Formula, Symmetry, Functional, Result, experiment
C6H6NBr, No. 11, r2SCAN+rVV10, V/N 11 Å³ per atom, "volume 11.43 Å³/atom (120 K, diffraction)"
Ga2Au2Sr, No. 139, r2SCAN, interband contribution to ε2 at 0.5 eV 58; interband contribution to ε2 at 0.75 eV 35; interband contribution to ε2 at 1 eV 18; interband contribution to ε2 at 1.25 eV 22; interband contribution to ε2 at 1.5 eV 25; interband contribution to ε2 at 2 eV 14, -
Y-211 (CuY2BaO5), -, BLYP, local spin moment on Cu 0.53 Bohr magnetons, "ordered moment 0.55 μB (orthorhombic Pnma, for Cu, neutron diffraction)"
Zr2V2C3, C2/m, r2SCAN, "clean-limit London penetration depth 82 nm; clean-limit coherence length (r2SCAN, with any SOC correction) 715 nm; electron–phonon coupling constant times mean square phonon energy (r2SCAN, including any spin–orbit correction) 617 meV²; logarithmic average phonon frequency ω_log in r2SCAN, including any spin-orbit correction 26.2 meV", -
SnPtMg, No. 62, r2SCAN, mean Bader basin volume V_Bader of Mg 6.5 Å^3; mean Bader basin volume V_Bader of Pt 30.1 Å^3; mean Bader basin volume V_Bader of Sn 22.1 Å^3, -
GdBaF5, No. 15, r2SCAN, root-mean-square displacement of Ba along one axis at 298 K 0.094 Å; root-mean-square displacement of Gd along one axis at 298 K 0.078 Å; root-mean-square displacement of F along one axis at 298 K 0.115 Å, -
AuMnTe4, No. 10, r2SCAN+rVV10, magnetic polarization J 0.28 T; spin polarization P at the Fermi energy 81 %, -
CaGeO3, No. 63, PBEsol, wavenumber of the lowest-lying optical phonon at the Brillouin zone centre (negative if imaginary) 127.9 cm^-1; average lattice thermal conductivity at room temperature 15.37 W/mK; average lattice thermal conductivity of the isotopically pure crystal at room temperature 15.70 W/mK, -